| compound | symmetry | case | method | remark | result | experimental value |
|---|---|---|---|---|---|---|
| Co2Pt | C2/m | no spin | PBEsol | - | length of lattice vector a 8.002 angstrom; lattice parameter b 3.613 angstrom; lattice constant c 5.088 angstrom; volumetric mass density 14.84 g/cm3; average nearest-neighbor distance 2.497 angstrom | - |
| Sc4AsS2 | Cmcm | - | r2SCAN | - | length of lattice vector a 3.696 angstrom; lattice parameter b 11.99 angstrom; lattice constant c 12.18 angstrom; volumetric mass density 3.923 g/cm3; average nearest-neighbor distance 2.531 angstrom; average distance between As and its 6 nearest neighbours 2.781 angstrom | - |
| ScOs2 | P63/mmc | - | r2SCAN | - | length of lattice vector a 5.185 angstrom; lattice constant c 8.512 angstrom | a = 5.179, c = 8.484 Å (C14) |
| AgLi2IrH6 | P-3m1 | +0.5% biaxial strain in the (0001) plane | HSE06 | - | length of lattice vector a 4.805 angstrom; lattice constant c 5.439 angstrom; volumetric mass density 4.886 g/cm3; average nearest-neighbor distance 1.797 angstrom | - |
| Hf18BiSi11 | Amm2 | - | r2SCAN | - | length of lattice vector a 11.07 angstrom; lattice parameter b 9.970 angstrom; lattice constant c 9.999 angstrom | - |
| Sr-Ag-Cu-Bi compound Sr2AgCuBi2 | Amm2 | - | r2SCAN | - | length of lattice vector a 8.825 angstrom; lattice parameter b 4.783 angstrom; lattice constant c 8.278 angstrom; volumetric mass density 7.267 g/cm3; average nearest-neighbor distance 3.013 angstrom; average distance between Bi and its 3 nearest neighbours 2.760 angstrom | - |
| CaRhSiN | P4/nmm | - | r2SCAN | - | length of lattice vector a 3.889 angstrom; lattice constant c 8.269 angstrom; volumetric mass density 4.914 g/cm3; average nearest-neighbor distance 2.005 angstrom; average Si nearest-neighbor distance 1.678 angstrom | - |
| ScCo3B2 (scandium cobalt boride) | P6/mmm | hafnium dopant on a scandium site (Hf_{Sc}), 1-in-6 replacement | r2SCAN | - | length of lattice vector a 4.866 angstrom; lattice constant c 2.935 angstrom; average of the 20 shortest interatomic distances from the doping site 2.835 angstrom; relative change in volume per atom -0.094 % | - |
| Mn-Pt compound MnPt7 | I4/mmm | [110] axis strained uniaxially by +1% | PBEsol | - | length of lattice vector a 3.906 angstrom; lattice constant c 15.53 angstrom; volumetric mass density 19.92 g/cm3; average nearest-neighbor distance 2.722 angstrom; shortest bond length from Mn to its first coordination sphere 2.714 angstrom; first-shell Mn bond distance (max.) 2.778 angstrom | - |
| Mg2C | Fm-3m | Pb substituting for Mg, 1 in 32 | PBEsol | - | length of lattice vector a 5.473 angstrom; average of the 4 shortest interatomic distances from the doping site 2.589 angstrom; relative change in volume per atom 2.747 % | - |
| MoSi2-type Hf2Cu | I4/mmm | - | AM05 | - | length of lattice vector a 3.137 angstrom; lattice constant c 11.004 angstrom | a = 3.17, c = 11.133 Å (X-ray powder diffraction) |
| α-SrSiO3 | - | - | r2SCAN | - | length of lattice vector a 12.346 angstrom; lattice parameter b 7.152 angstrom; lattice constant c 10.892 angstrom; lattice angle β 111.61 degrees | a = 12.305, b = 7.129, c = 10.861 Å (single crystal, single-crystal diffraction, on the paper's own axes) |
| α-Sn | Fd-3m | - | r²SCANh | - | length of lattice vector a 6.542 angstrom | a = 6.49 Å (grey, 293 K) |
| S2 Sb2 Sn2 Te3 | Cm | (100)-plane biaxial strain: -3% | r2SCAN | - | length of lattice vector a 13.70 angstrom; lattice parameter b 5.833 angstrom; lattice constant c 9.357 angstrom; volumetric mass density 5.680 g/cm3; average nearest-neighbor distance 2.753 angstrom; shortest bond length from Sn to its first coordination sphere 2.568 angstrom | - |
| Ti4InN3 | P63/mmc | P substituting for N (site 2 of 2), 4.17% P | r2SCAN | - | length of lattice vector a 3.047 angstrom; average of the 6 shortest interatomic distances from the doping site 2.268 angstrom; relative change in volume per atom 1.766 % | - |
| Al1 As1 In3 N3 | Pm | - | r2SCAN | - | length of lattice vector a 5.874 angstrom; lattice parameter b 3.669 angstrom; lattice constant c 6.279 angstrom; volumetric mass density 5.995 g/cm3; average nearest-neighbor distance 2.095 angstrom; conventional unit cell angle β 91.69 degrees | - |
| CdCl2-type NiI2 | R-3m | - | r²SCAN+U+rVV10 | - | length of lattice vector a 3.948 angstrom; lattice constant c 19.915 angstrom | a = 3.927 Å (CdCl2 type) |
| CaMgSb | I4/mmm | Hf substituting for Ca, 1 in 18 | r2SCAN | - | length of lattice vector a 4.443 angstrom; lattice constant c 16.03 angstrom; average of the 9 shortest interatomic distances from the doping site 3.188 angstrom; relative change in volume per atom -1.301 % | - |
| wurtz-stannite AgCd2GaS4 | - | - | LAK | - | length of lattice vector a 8.333 angstrom; lattice parameter b 7.026 angstrom; lattice constant c 6.733 angstrom | a = 8.139, b = 6.939, c = 6.601 Å (293 K, diffraction, on the paper's own axes) |
| famatinite-type Cu3SbSe4 | - | - | AM05 | - | length of lattice vector a 5.641 angstrom; lattice constant c 11.215 angstrom | a = 5.654, c = 11.256 Å (tetragonal) |
| Mn1 O6 Sr2 Te1 | I4/m | - | r2SCAN | not the ground state | length of lattice vector a 5.642 angstrom; lattice constant c 8.143 angstrom; volumetric mass density 5.814 g/cm3; average nearest-neighbor distance 2.087 angstrom; shortest nearest-neighbor distance 1.931 angstrom | - |
| γ-Si3N4 | - | - | r²SCAN+D4 | - | length of lattice vector a 7.712 angstrom | a = 7.732 Å (cubic spinel (c-Si3N4), 0 K, synchrotron x-ray powder diffraction) |
| MgCdTe2 | Pmc21 | - | r2SCAN | - | length of lattice vector a 4.610 angstrom; lattice parameter b 7.957 angstrom; lattice constant c 7.532 angstrom; volumetric mass density 4.712 g/cm3; average nearest-neighbor distance 2.808 angstrom | - |
| InS | Pnnm | -3% uniaxial strain along [100] | HSE06 | - | length of lattice vector a 4.735 angstrom; lattice parameter b 10.61 angstrom; lattice constant c 3.967 angstrom; volumetric mass density 4.894 g/cm3; average nearest-neighbor distance 2.516 angstrom; shortest bond length from In to its first coordination sphere 2.516 angstrom | InS (orthorhombic, Pnnm): a = 4.451, b = 10.65, c = 3.946 Å (single crystal, 275 K, single-crystal X-ray diffraction, on the paper's own axes); unstrained InS (Pnnm): density 5.18 g/cm³ |